1. 3C-silicon carbide in F-43m: PET-MAD-S 1.6 (machine-learned potential) highest Γ-point phonon frequency of the simulation cell 805.4 cm^-1, alloy formation energy referenced to the Fd-3m phases of carbon and silicon -344.3 meV/atom
2. C2 Ca1 Cd1 O6 in R-3: PBEsol highest Γ-point phonon frequency of the simulation cell 1409 cm^-1, E_mix (ref. CaCO3 and CdCO3, both R-3c) -0.702 meV/atom
3. Ca3 La1 in Pm-3m: PBEsol highest Γ-point phonon frequency of the simulation cell 168.9 cm^-1, alloy formation energy referenced to the Fm-3m phases of calcium and lanthanum 120.5 meV/atom
4. cubic zinc sulfide: PBEsol highest Γ-point phonon frequency of the simulation cell 323.5 cm^-1
5. K3Na5S4 in P-43m: PBEsol highest Γ-point phonon frequency of the simulation cell 208.1 cm^-1
6. As1 In2 P1 in P-4m2: PBE highest Γ-point phonon frequency of the simulation cell 289.5 cm^-1, E_mix (ref. InP and InAs, both F-43m) 7.145 meV/atom
7. Al3 B1 P4 in P-43m: PBEsol highest Γ-point phonon frequency of the simulation cell 581.2 cm^-1, E_mix (ref. BP and AlP, both F-43m) 159.1 meV/atom
8. Nb1 V3 in Fm-3m: PET-OMAD-S (machine-learned potential) highest Γ-point phonon frequency of the simulation cell 262.9 cm^-1, alloy formation energy referenced to the Im-3m phases of vanadium and niobium 46.51 meV/atom
9. fcc gold: PBEsol highest Γ-point phonon frequency of the simulation cell 150.2 cm^-1, ν (Hill average) 0.432, longitudinal acoustic velocity (polycrystalline average) 3.301 km s⁻¹, polycrystalline shear wave velocity 1.140 km s⁻¹, θD from elastic constants 150.1 K [expt.: Poisson's ratio 0.44 (293 K), longitudinal speed of sound 3.24 km/s (approximate), transverse speed of sound 1.2 km/s (polycrystal, 295 K), Debye temperature 170 K (approximate)]